Computed values

compound & space group & functional & result & lab value \\
\hline
SrMnO3 & Pm-3m & r2SCAN+U shifted to the HSE06 gap & refractive index at long wavelengths 2.63; electronic permittivity 6.93; refractive index at 589 nm 3.13; onset of direct absorption at 1 per μm 2.35 eV; calculated onset above band gap 0.45 eV; onset of direct absorption at 10 per μm 2.40 eV & electronic permittivity = 7.6 (cubic perovskite, ceramic, 300 K, infrared reflectivity above the phonon frequencies) \\
melilite-type Eu$_2$MgO$_7$Si$_2$ & - & r2SCAN shifted to the HSE06 gap & refractive index at long wavelengths 1.73; electronic permittivity 2.99; refractive index at 589 nm 1.80; birefringence at long wavelengths 0.010; birefringence at 589 nm 0.004; onset of direct absorption at 1 per μm 2.31 eV & - \\
tetragonal AsDyO$_4$ & I4$_1$/amd, #141 & r2SCAN shifted to the HSE06 gap & refractive index at long wavelengths 1.79; electronic permittivity 3.21; refractive index at 589 nm 1.81; birefringence at long wavelengths 0.090; birefringence at 589 nm 0.093; Abbe number 58 & - \\
monoclinic GeSi & C2/m, #12 & r2SCAN shifted to the HSE06 gap & refractive index at long wavelengths 3.55; electronic permittivity 12.6; refractive index at 589 nm 4.43; birefringence at long wavelengths 0.173; birefringence at 589 nm 0.772; onset of direct absorption at 1 per μm 1.86 eV & - \\
Cr7(PO4)6 & P-1 & r2SCAN+U shifted to the HSE06 gap & refractive index at long wavelengths 1.83; electronic permittivity 3.35; refractive index at 589 nm 1.88; birefringence at long wavelengths 0.043; birefringence at 589 nm 0.047; onset of direct absorption at 1 per μm 2.67 eV & - \\
BaSeO4 & Pnma & r2SCAN shifted to the HSE06 gap & refractive index at long wavelengths 1.73; electronic permittivity 3.01; refractive index at 589 nm 1.75; birefringence at long wavelengths 0.034; birefringence at 589 nm 0.035; Abbe number 58 & - \\
rhombohedral CrFe$_3$O$_8$Zn$_2$ & R$\bar{3}$m, #166 & r2SCAN+U shifted to the HSE06 gap & refractive index at long wavelengths 2.13; electronic permittivity 4.52; refractive index at 589 nm 2.21; birefringence at long wavelengths 0.011; birefringence at 589 nm 0.018; Abbe number 16 & - \\
orthorhombic F$_4$LiNaZn & Cmcm, #63 & r2SCAN shifted to the HSE06 gap & refractive index at long wavelengths 1.38; electronic permittivity 1.90; refractive index at 589 nm 1.39; birefringence at long wavelengths 0.018; birefringence at 589 nm 0.019; Abbe number 86 & - \\
triclinic C$_{14}$H$_{11}$N$_3$S$_2$ & P$\bar{1}$, #2 & r2SCAN+rVV10 shifted to the HSE06 gap & refractive index at long wavelengths 2.24; electronic permittivity 5.03; birefringence at long wavelengths 1.112; birefringence at 589 nm 1.167; onset of direct absorption at 1 per μm 1.79 eV & - \\
monoclinic CsMo$_2$O$_{13}$P$_3$ & P2/c, #13 & r2SCAN+U shifted to the HSE06 gap & refractive index at long wavelengths 1.78; electronic permittivity 3.16; refractive index at 589 nm 1.82; birefringence at long wavelengths 0.110; birefringence at 589 nm 0.120; Abbe number 23 & - \\
orthorhombic O$_3$SSr & Pnma, #62 & r2SCAN shifted to the HSE06 gap & refractive index at long wavelengths 1.74; electronic permittivity 3.04; refractive index at 589 nm 1.76; birefringence at long wavelengths 0.054; birefringence at 589 nm 0.057; Abbe number 54 & - \\
RbTlUBr6 & P-31c & r2SCAN+U shifted to the HSE06 gap & refractive index at long wavelengths 1.75; electronic permittivity 3.07; refractive index at 589 nm 1.80; birefringence at long wavelengths 0.042; birefringence at 589 nm 0.048; Abbe number 23 & - \\
rhombohedral InS$_{12}$V$_9$ & R$\bar{3}$, #148 & r2SCAN shifted to the HSE06 gap & refractive index at long wavelengths 3.71; electronic permittivity 13.8; refractive index at 589 nm 3.56; birefringence at long wavelengths 0.477; birefringence at 589 nm 0.495; onset of direct absorption at 1 per μm 1.06 eV & - \\
P2-type CoNaO$_2$ & - & r2SCAN+U shifted to the HSE06 gap & refractive index at long wavelengths 2.13; electronic permittivity 4.53; refractive index at 589 nm 2.21; birefringence at long wavelengths 0.233; birefringence at 589 nm 0.265; Abbe number 19 & - \\
rhombohedral BrH$_2$Pu & R$\bar{3}$m, #166 & r2SCAN+rVV10 shifted to the HSE06 gap & refractive index at long wavelengths 2.15; electronic permittivity 4.61; refractive index at 589 nm 2.22; birefringence at long wavelengths 0.082; birefringence at 589 nm 0.110; Abbe number 20 & - \\
monoclinic Cl$_4$Cs$_2$NaTl & P2/m, #10 & r2SCAN+rVV10 shifted to the HSE06 gap & refractive index at long wavelengths 1.72; electronic permittivity 2.96; refractive index at 589 nm 1.75; birefringence at long wavelengths 0.015; birefringence at 589 nm 0.016; Abbe number 31 & - \\
tetragonal O$_{12}$P$_4$PbRb$_2$ & I$\bar{4}$, #82 & r2SCAN shifted to the HSE06 gap & refractive index at long wavelengths 1.62; electronic permittivity 2.64; refractive index at 589 nm 1.64; birefringence at long wavelengths 0.020; birefringence at 589 nm 0.022; Abbe number 56 & - \\
BaCu2Te2 & Fddd & r2SCAN+rVV10 shifted to the HSE06 gap & refractive index at long wavelengths 3.09; electronic permittivity 9.52; refractive index at 589 nm 3.95; birefringence at long wavelengths 0.261; birefringence at 589 nm 0.545; onset of direct absorption at 1 per μm 1.77 eV & - \\
monoclinic Cl$_8$CuGa$_2$ & P2$_1$/c, #14 & r2SCAN+rVV10 shifted to the HSE06 gap & refractive index at long wavelengths 1.75; electronic permittivity 3.07; refractive index at 589 nm 1.79; birefringence at long wavelengths 0.069; birefringence at 589 nm 0.088; Abbe number 23 & - \\
monoclinic F$_6$MgSe & P2$_1$/c, #14 & r2SCAN shifted to the HSE06 gap & refractive index at long wavelengths 1.64; electronic permittivity 2.68; refractive index at 589 nm 1.67; birefringence at long wavelengths 0.002; birefringence at 589 nm 0.002; Abbe number 32 & - \\
tetragonal CaN$_2$SrZn & I4mm, #107 & r2SCAN shifted to the HSE06 gap & refractive index at long wavelengths 2.37; electronic permittivity 5.63; refractive index at 589 nm 2.65; birefringence at long wavelengths 0.519; birefringence at 589 nm 0.829; onset of direct absorption at 1 per μm 2.40 eV & - \\
RbReO4 & I41/a & r2SCAN shifted to the HSE06 gap & refractive index at long wavelengths 1.79; electronic permittivity 3.21; refractive index at 589 nm 1.83; birefringence at long wavelengths 0.004; birefringence at 589 nm 0.004; Abbe number 32 & - \\
rhombohedral BaCl$_6$HgK$_2$ & R3, #146 & r2SCAN+rVV10 shifted to the HSE06 gap & refractive index at long wavelengths 1.69; electronic permittivity 2.86; refractive index at 589 nm 1.72; birefringence at long wavelengths 0.015; birefringence at 589 nm 0.016; Abbe number 30 & - \\
Cs4H2ClF & Imma & r2SCAN+rVV10 shifted to the HSE06 gap & refractive index at long wavelengths 1.63; electronic permittivity 2.65; refractive index at 589 nm 1.66; birefringence at long wavelengths 0.001; birefringence at 589 nm 0.001; Abbe number 27 & - \\
triclinic Li$_6$Mn$_2$O$_7$ & P$\bar{1}$, #2 & r2SCAN+U shifted to the HSE06 gap & refractive index at long wavelengths 2.09; electronic permittivity 4.38; refractive index at 589 nm 2.18; birefringence at long wavelengths 0.104; birefringence at 589 nm 0.130; Abbe number 16 & - \\
monoclinic F$_5$GaSr & C2/c, #15 & r2SCAN shifted to the HSE06 gap & refractive index at long wavelengths 1.41; electronic permittivity 1.98; refractive index at 589 nm 1.41; birefringence at long wavelengths 0.002; birefringence at 589 nm 0.002; Abbe number 100 & - \\
orthorhombic AgBr$_5$CaNa$_2$ & Cmc2$_1$, #36 & r2SCAN+rVV10 shifted to the HSE06 gap & refractive index at long wavelengths 1.78; electronic permittivity 3.16; refractive index at 589 nm 1.81; birefringence at long wavelengths 0.013; birefringence at 589 nm 0.014; Abbe number 31 & - \\
orthorhombic F$_3$KOV & Pnma, #62 & r2SCAN+U shifted to the HSE06 gap & refractive index at long wavelengths 1.57; electronic permittivity 2.48; refractive index at 589 nm 1.59; birefringence at long wavelengths 0.241; birefringence at 589 nm 0.258; Abbe number 48 & - \\
K4(O2)F6 & P-1 & r2SCAN shifted to the HSE06 gap & refractive index at long wavelengths 1.85; electronic permittivity 3.44; refractive index at 589 nm 2.15; birefringence at long wavelengths 0.649; birefringence at 589 nm 1.426; onset of direct absorption at 1 per μm 1.47 eV & - \\
rhombohedral AgBiF$_6$Li$_2$ & R3, #146 & r2SCAN shifted to the HSE06 gap + spin-orbit coupling & refractive index at long wavelengths 1.70; electronic permittivity 2.89; refractive index at 589 nm 1.73; birefringence at long wavelengths 0.027; birefringence at 589 nm 0.029; Abbe number 40 & - \\
fergusonite NbO$_4$Yb & - & r2SCAN shifted to the HSE06 gap & refractive index at long wavelengths 2.00; electronic permittivity 3.99; refractive index at 589 nm 2.02; birefringence at long wavelengths 0.080; birefringence at 589 nm 0.083; Abbe number 54 & - \\
orthorhombic Ba$_2$CrHO$_3$ & Immm, #71 & r2SCAN shifted to the HSE06 gap & refractive index at long wavelengths 2.09; electronic permittivity 4.37; refractive index at 589 nm 2.17; birefringence at long wavelengths 0.133; birefringence at 589 nm 0.204; onset of direct absorption at 1 per μm 3.22 eV & - \\